Calculated properties

[GGA-PBEsol] hexagonal La2O2S (P-3m1, no. 164): lowest zone-center optical phonon frequency (negative if imaginary) = 105.8 cm^-1, directionally averaged linear coefficient of thermal expansion (CTE) at 300 K = 9.005 ppm/K, CTE perpendicular to c at 300 K = 8.495 ppm/K, linear thermal expansivity along c at 300 K = 10.03 ppm/K, mean Gruneisen parameter ⟨γ⟩ (300 K) = 1.528, C_p at 300 K = 111.50 J/(mol K); vs observed: linear thermal expansion coefficient = 3 10⁻⁶/K (hexagonal, single crystal, in the basal plane), linear thermal expansion coefficient = 6 10⁻⁶/K (hexagonal, single crystal, along c)
[GGA-PBEsol] cubic BAs (F-43m, no. 216): directionally averaged linear coefficient of thermal expansion (CTE) at 300 K = 3.963 ppm/K, mean Gruneisen parameter ⟨γ⟩ (300 K) = 0.805, C_p at 300 K = 34.36 J/(mol K), entropy at 298.15 K = 31.50 J/(mol K); vs observed: linear thermal expansion coefficient = 3.85 10⁻⁶/K (cubic, X-ray diffraction), Grüneisen parameter = 0.82 (295 K, from measured expansion), heat capacity = 34 J/(mol K) (zincblende, 300 K), standard entropy = 31.5 J/(mol K) (298 K)
[a learned potential, harmonic, at constant volume, on a structure that the potential relaxed and DFT didn't] tetragonal CaCu2Al2 (I4/mmm, no. 139): MLIP harmonic C_V(298 K) = 116.0 J/(mol K)
[GGA-PBEsol] half-Heusler ZrCoSb (F-43m, no. 216): lowest zone-center optical phonon frequency (negative if imaginary) = 207.9 cm^-1, directionally averaged linear coefficient of thermal expansion (CTE) at 300 K = 7.546 ppm/K, mean Gruneisen parameter ⟨γ⟩ (300 K) = 1.605, C_p at 300 K = 70.44 J/(mol K), entropy at 298.15 K = 89.40 J/(mol K); vs observed: linear thermal expansion coefficient = 8.8 10⁻⁶/K (polycrystal, 96% dense, 300 to 1073 K, push-rod dilatometer)
[GGA-PBEsol] tetragonal LaVO4 (I41/amd): directionally averaged linear coefficient of thermal expansion (CTE) at 300 K = 3.305 ppm/K, mean Gruneisen parameter ⟨γ⟩ (300 K) = 0.528, C_p at 300 K = 114.00 J/(mol K), entropy at 298.15 K = 127.56 J/(mol K); vs observed: LaVO4 (P21/c): linear thermal expansion coefficient = 9.74 10⁻⁶/K (303 to 1173 K, high-temperature powder XRD)
[GGA-PBEsol] hexagonal ZrWC2 (P-6m2, no. 187): lowest zone-center optical phonon frequency (negative if imaginary) = 166.0 cm^-1, directionally averaged linear coefficient of thermal expansion (CTE) at 300 K = 4.850 ppm/K, CTE perpendicular to c at 300 K = 4.494 ppm/K, linear thermal expansivity along c at 300 K = 5.563 ppm/K, mean Gruneisen parameter ⟨γ⟩ (300 K) = 1.675, C_p at 300 K = 72.88 J/(mol K)
[GGA-PBEsol] AgBiS2 (R-3m): lowest zone-center optical phonon frequency (negative if imaginary) = 69.71 cm^-1, directionally averaged linear coefficient of thermal expansion (CTE) at 300 K = 19.20 ppm/K, mean Gruneisen parameter ⟨γ⟩ (300 K) = 2.307, C_p at 300 K = 99.88 J/(mol K), entropy at 298.15 K = 168.48 J/(mol K); vs observed: AgBiS2 (phase not stated): standard entropy = 166.3 J/(mol K) (298 K, EMF)
[a learned potential, harmonic, at constant volume, on a structure that the potential relaxed and DFT didn't] rhombohedral K2Pb2Se3 (R3, no. 146): MLIP harmonic C_V(298 K) = 170.8 J/(mol K)
[PBEsol, quasi-harmonic to first order, at constant pressure] rhombohedral Au4Hg2Tl (R-3m, no. 166): C_p at 300 K (PBEsol) = 184.8 J/(mol K)
[PBEsol, harmonic] tetragonal Cs2AlF5 (P4/mmm, no. 123): ratio of upper to lower edge frequency of the lowest phonon band gap (PBEsol, 1 if no gap) = 1.02, zero-point vibrational energy calculated with PBEsol = 45.5 meV atom⁻¹, S_vib (298 K, PBEsol) = 247.2 J/(mol K), vibrational heat capacity at 298 K from PBEsol harmonic phonon calculations = 172.0 J/(mol K)
[a learned potential, harmonic, on a structure that the potential relaxed and DFT didn't] trigonal BaTlPbH (P3m1, no. 156), element: Ba: ω_upper/ω_lower of the lowest phonon gap (MLIP, 1 if none) = 1.14, ZPE (MLIP) = 43.7 meV atom⁻¹, vibrational contribution to the entropy at T = 298 K (ML potential) = 163.6 J/(mol K), Ba phonon band center (MLIP) = 74 cm^-1, rms displacement of Ba along one axis at 298 K from a machine-learned potential = 0.127 Å
[PET-OMAD-S (machine-learned potential)] ilmenite-type ZnSiO3: lowest zone-center optical phonon frequency (negative if imaginary) = 141.2 cm^-1, directionally averaged linear coefficient of thermal expansion (CTE) at 300 K = 8.189 ppm/K, CTE perpendicular to c at 300 K = 5.449 ppm/K, linear thermal expansivity along c at 300 K = 13.67 ppm/K, mean Gruneisen parameter ⟨γ⟩ (300 K) = 1.548, C_p at 300 K = 85.50 J/(mol K); vs observed: ZnSiO3 (monoclinic, C2/c): heat capacity = 84.8 J/(mol K) (298 K)
[r2SCAN+rVV10, harmonic, at constant volume] monoclinic Sr(OH)2·H2O (Pc, no. 7): molar heat capacity at constant volume at 298 K (harmonic, r²SCAN) = 110.4 J/(mol K)
[GGA-PBEsol] B1 ScSe: directionally averaged linear coefficient of thermal expansion (CTE) at 300 K = 14.16 ppm/K, mean Gruneisen parameter ⟨γ⟩ (300 K) = 1.920, C_p at 300 K = 49.20 J/(mol K), entropy at 298.15 K = 69.66 J/(mol K)
[a learned potential, quasi-harmonic to first order, at constant pressure, on a structure that the potential relaxed and DFT didn't] cubic Ir4Zn3Ge (Im-3m, no. 229): MLIP-predicted specific heat at constant pressure at 300 K = 192.8 J/(mol K)
[PET-OMAD-S (machine-learned potential)] CuAu-ordered Ga2AsP (P-4m2): entropy at 298.15 K = 121.96 J/(mol K)